Simulation summary

Within r2SCAN, TiCr2P3 in Pm is found to have an energy above the convex hull of 37 meV atom⁻¹, an energy of cohesion of 4.42 eV/atom, an electronic density of states at the Fermi level N(E$_F$) of 0.49 per eV per atom, a bare Sommerfeld coefficient of 6.84 mJ/(mol K²) and a mass per unit volume of 4.53 g cm⁻³. Mn$_2$NbAl in No. 123 was studied in r2SCAN, where its energy above the convex hull equals 58 meV atom⁻¹, its energy of cohesion equals 4.30 eV/atom, its electronic density of states at the Fermi level N(E$_F$) equals 0.54 per eV per atom, its bare Sommerfeld coefficient equals 5.04 mJ/(mol K²) and its mass per unit volume equals 6.43 g cm⁻³. Within r2SCAN, Ta$_4$Nb$_3$Co$_6$ in No. 166 is found to have an energy above the convex hull of 63 meV atom⁻¹, an energy of cohesion of 6.22 eV/atom, an electronic density of states at the Fermi level N(E$_F$) of 0.92 per eV per atom, a bare Sommerfeld coefficient of 28.2 mJ/(mol K²), a mass per unit volume of 12.16 g cm⁻³ and a ΔE$_f$ with SOC of -0.109 eV/atom. La$_2$Pd$_2$Ag$_3$ in No. 12 was studied in r2SCAN, where its energy above the convex hull equals 36 meV atom⁻¹, its energy of cohesion equals 4.03 eV/atom, its electronic density of states at the Fermi level N(E$_F$) equals 0.41 per eV per atom, its bare Sommerfeld coefficient equals 6.86 mJ/(mol K²) and its mass per unit volume equals 8.74 g cm⁻³. Within r2SCAN, Ca$_2$Ni$_6$GeC in No. 166 is found to have an energy above the convex hull of 0.0 meV atom⁻¹, an energy of cohesion of 4.62 eV/atom, an electronic density of states at the Fermi level N(E$_F$) of 0.41 per eV per atom, a bare Sommerfeld coefficient of 9.6 mJ/(mol K²) and a mass per unit volume of 6.18 g cm⁻³. Within r2SCAN, Co$_3$Ir in No. 139 is found to have an energy above the convex hull of 27 meV atom⁻¹, an energy of cohesion of 5.30 eV/atom, an electronic density of states at the Fermi level N(E$_F$) of 0.73 per eV per atom, a bare Sommerfeld coefficient of 6.88 mJ/(mol K²), a mass per unit volume of 12.73 g cm⁻³ and a ΔE$_f$ with SOC of 0.025 eV/atom. Within r2SCAN, Hf$_2$PdAu$_6$ in No. 12 is found to have an energy above the convex hull of 87 meV atom⁻¹, an energy of cohesion of 4.59 eV/atom, an electronic density of states at the Fermi level N(E$_F$) of 0.37 per eV per atom, a bare Sommerfeld coefficient of 7.83 mJ/(mol K²), a mass per unit volume of 17.05 g cm⁻³ and a ΔE$_f$ with SOC of -0.463 eV/atom. Within r2SCAN, Co5Ge2 in P63cm is found to have an energy above the convex hull of 81 meV atom⁻¹, an energy of cohesion of 4.46 eV/atom, an electronic density of states at the Fermi level N(E$_F$) of 0.81 per eV per atom, a bare Sommerfeld coefficient of 13.37 mJ/(mol K²) and a mass per unit volume of 8.95 g cm⁻³. Within r2SCAN, LaIrZn in No. 62 is found to have an energy above the convex hull of 0.0 meV atom⁻¹, an energy of cohesion of 4.86 eV/atom, an electronic density of states at the Fermi level N(E$_F$) of 0.50 per eV per atom, a bare Sommerfeld coefficient of 3.51 mJ/(mol K²), a mass per unit volume of 10.59 g cm⁻³ and a ΔE$_f$ with SOC of -0.657 eV/atom. Within r2SCAN, Sc6RhTe2 in P-62m is found to have an energy above the convex hull of 0.0 meV atom⁻¹, an energy of cohesion of 4.66 eV/atom, an electronic density of states at the Fermi level N(E$_F$) of 0.91 per eV per atom, a bare Sommerfeld coefficient of 19.35 mJ/(mol K²), a mass per unit volume of 5.26 g cm⁻³ and a ΔE$_f$ with SOC of -0.862 eV/atom. HfAu4Zn2 in R-3m was studied in r2SCAN, where its energy above the convex hull equals 103 meV atom⁻¹, its energy of cohesion equals 3.57 eV/atom, its electronic density of states at the Fermi level N(E$_F$) equals 0.40 per eV per atom, its bare Sommerfeld coefficient equals 6.58 mJ/(mol K²), its mass per unit volume equals 14.72 g cm⁻³ and its ΔE$_f$ with SOC equals -0.299 eV/atom. Within r2SCAN, Y$_6$PdSe$_5$ in No. 12 is found to have an energy above the convex hull of 0.0 meV atom⁻¹, an energy of cohesion of 5.31 eV/atom, an electronic density of states at the Fermi level N(E$_F$) of 0.30 per eV per atom, a bare Sommerfeld coefficient of 8.4 mJ/(mol K²) and a mass per unit volume of 5.92 g cm⁻³. La3Ag2In7 in R-3m was studied in r2SCAN, where its energy above the convex hull equals 32 meV atom⁻¹, its energy of cohesion equals 3.37 eV/atom, its electronic density of states at the Fermi level N(E$_F$) equals 0.41 per eV per atom, its bare Sommerfeld coefficient equals 11.5 mJ/(mol K²) and its mass per unit volume equals 7.80 g cm⁻³. Sr2ZrTaO6 in C2/m was studied in r2SCAN, where its energy above the convex hull equals 47 meV atom⁻¹, its energy of cohesion equals 6.77 eV/atom, its electronic density of states at the Fermi level N(E$_F$) equals 0.22 per eV per atom, its bare Sommerfeld coefficient equals 5.2 mJ/(mol K²), its mass per unit volume equals 6.68 g cm⁻³ and its ΔE$_f$ with SOC equals -3.346 eV/atom. Au$_3$InSn$_2$ in No. 139 was studied in r2SCAN, where its energy above the convex hull equals 57 meV atom⁻¹, its energy of cohesion equals 3.33 eV/atom, its electronic density of states at the Fermi level N(E$_F$) equals 0.42 per eV per atom, its bare Sommerfeld coefficient equals 5.88 mJ/(mol K²), its mass per unit volume equals 11.34 g cm⁻³ and its ΔE$_f$ with SOC equals -0.125 eV/atom. Within r2SCAN, Fe$_3$Pt$_{12}$Zn in No. 123 is found to have an energy above the convex hull of 0.0 meV atom⁻¹, an energy of cohesion of 5.55 eV/atom, an electronic density of states at the Fermi level N(E$_F$) of 0.74 per eV per atom, a bare Sommerfeld coefficient of 27.8 mJ/(mol K²), a mass per unit volume of 18.21 g cm⁻³ and a ΔE$_f$ with SOC of -0.301 eV/atom. Within r2SCAN, TlCu$_2$Se$_2$ in No. 139 is found to have an energy above the convex hull of 0.0 meV atom⁻¹, an energy of cohesion of 3.30 eV/atom, an electronic density of states at the Fermi level N(E$_F$) of 0.44 per eV per atom, a bare Sommerfeld coefficient of 5.20 mJ/(mol K²), a mass per unit volume of 7.64 g cm⁻³ and a ΔE$_f$ with SOC of -0.290 eV/atom. In the lab, it shows a formation enthalpy of -118.6 kJ/mol (298 K, EMF of cells with a Cu+ solid electrolyte). Within r2SCAN, MgCo$_4$Ga$_3$ in No. 166 is found to have an energy above the convex hull of 46 meV atom⁻¹, an energy of cohesion of 3.77 eV/atom, an electronic density of states at the Fermi level N(E$_F$) of 0.30 per eV per atom, a bare Sommerfeld coefficient of 5.60 mJ/(mol K²) and a mass per unit volume of 8.05 g cm⁻³. La2PdPt3P4 in P-4m2 was studied in r2SCAN, where its energy above the convex hull equals 59 meV atom⁻¹, its energy of cohesion equals 5.41 eV/atom, its electronic density of states at the Fermi level N(E$_F$) equals 0.26 per eV per atom, its bare Sommerfeld coefficient equals 6.2 mJ/(mol K²), its mass per unit volume equals 10.07 g cm⁻³ and its ΔE$_f$ with SOC equals -1.143 eV/atom. Within r2SCAN, SrNiPdAs$_2$ in No. 119 is found to have an energy above the convex hull of 54 meV atom⁻¹, an energy of cohesion of 3.99 eV/atom, an electronic density of states at the Fermi level N(E$_F$) of 0.45 per eV per atom, a bare Sommerfeld coefficient of 5.30 mJ/(mol K²) and a mass per unit volume of 7.10 g cm⁻³. Within r2SCAN, RhIrPt2 in Pmm2 is found to have an energy above the convex hull of 36 meV atom⁻¹, an energy of cohesion of 5.97 eV/atom, an electronic density of states at the Fermi level N(E$_F$) of 1.27 per eV per atom, a bare Sommerfeld coefficient of 11.92 mJ/(mol K²), a mass per unit volume of 19.47 g cm⁻³ and a ΔE$_f$ with SOC of 0.006 eV/atom. Within r2SCAN, Ba2In7Sn in P-4m2 is found to have an energy above the convex hull of 7 meV atom⁻¹, an energy of cohesion of 2.91 eV/atom, an electronic density of states at the Fermi level N(E$_F$) of 0.27 per eV per atom, a bare Sommerfeld coefficient of 6.4 mJ/(mol K²), a mass per unit volume of 6.46 g cm⁻³ and a ΔE$_f$ with SOC of -0.499 eV/atom. ScPtAg in No. 63 was studied in r2SCAN, where its energy above the convex hull equals 55 meV atom⁻¹, its energy of cohesion equals 5.02 eV/atom, its electronic density of states at the Fermi level N(E$_F$) equals 0.47 per eV per atom, its bare Sommerfeld coefficient equals 3.33 mJ/(mol K²), its mass per unit volume equals 11.02 g cm⁻³ and its ΔE$_f$ with SOC equals -0.810 eV/atom. Within r2SCAN, Pd$_3$Pt$_3$In in No. 176 is found to have an energy above the convex hull of 88 meV atom⁻¹, an energy of cohesion of 4.75 eV/atom, an electronic density of states at the Fermi level N(E$_F$) of 1.33 per eV per atom, a bare Sommerfeld coefficient of 21.98 mJ/(mol K²), a mass per unit volume of 15.36 g cm⁻³ and a ΔE$_f$ with SOC of -0.204 eV/atom. Within r2SCAN, CaRhSi$_3$ in No. 107 is found to have an energy above the convex hull of 12 meV atom⁻¹, an energy of cohesion of 4.95 eV/atom, an electronic density of states at the Fermi level N(E$_F$) of 0.37 per eV per atom, a bare Sommerfeld coefficient of 4.30 mJ/(mol K²) and a mass per unit volume of 4.41 g cm⁻³. Within r2SCAN, RhIrPd in No. 59 is found to have an energy above the convex hull of 52 meV atom⁻¹, an energy of cohesion of 5.52 eV/atom, an electronic density of states at the Fermi level N(E$_F$) of 1.42 per eV per atom, a bare Sommerfeld coefficient of 10.05 mJ/(mol K²), a mass per unit volume of 15.6 g cm⁻³ and a ΔE$_f$ with SOC of 0.027 eV/atom. Within r2SCAN, Y$_4$CSe$_3$ in No. 139 is found to have an energy above the convex hull of 101 meV atom⁻¹, an energy of cohesion of 5.61 eV/atom, an electronic density of states at the Fermi level N(E$_F$) of 0.34 per eV per atom, a bare Sommerfeld coefficient of 6.48 mJ/(mol K²) and a mass per unit volume of 5.60 g cm⁻³. Zr9Mo4B in P63/mmc was studied in r2SCAN, where its energy above the convex hull equals 35 meV atom⁻¹, its energy of cohesion equals 5.84 eV/atom, its electronic density of states at the Fermi level N(E$_F$) equals 0.71 per eV per atom, its bare Sommerfeld coefficient equals 23.4 mJ/(mol K²) and its mass per unit volume equals 7.30 g cm⁻³. Within r2SCAN+rVV10, MnTe$_2$ in No. 164 is found to have an energy above the convex hull of 0.0 meV atom⁻¹, an energy of cohesion of 3.23 eV/atom, an electronic density of states at the Fermi level N(E$_F$) of 0.41 per eV per atom, a bare Sommerfeld coefficient of 2.91 mJ/(mol K²), a mass per unit volume of 6.52 g cm⁻³ and a ΔE$_f$ with SOC of -0.414 eV/atom. In experiments on MnTe2 (Pa-3), the density is 6.15 g/cm³ (from lattice constant) and the formation enthalpy is -125 kJ/mol, or -0.431 eV per atom (at 298 K, from electromotive forces at 300–450 K). Within r2SCAN+rVV10, Ni$_5$SnSe$_2$ in No. 139 is found to have an energy above the convex hull of 0.0 meV atom⁻¹, an energy of cohesion of 4.46 eV/atom, an electronic density of states at the Fermi level N(E$_F$) of 0.41 per eV per atom, a bare Sommerfeld coefficient of 7.76 mJ/(mol K²), a mass per unit volume of 7.78 g cm⁻³ and a ΔE$_f$ with SOC of -0.282 eV/atom. HfPtCuZn in F-43m was studied in r2SCAN, where its energy above the convex hull equals 88 meV atom⁻¹, its energy of cohesion equals 4.95 eV/atom, its electronic density of states at the Fermi level N(E$_F$) equals 0.50 per eV per atom, its bare Sommerfeld coefficient equals 4.68 mJ/(mol K²), its mass per unit volume equals 13.49 g cm⁻³ and its ΔE$_f$ with SOC equals -0.592 eV/atom. Within r2SCAN, AgGa3Al6 in Cmc21 is found to have an energy above the convex hull of 117 meV atom⁻¹, an energy of cohesion of 3.18 eV/atom, an electronic density of states at the Fermi level N(E$_F$) of 0.34 per eV per atom, a bare Sommerfeld coefficient of 8.0 mJ/(mol K²) and a mass per unit volume of 4.51 g cm⁻³.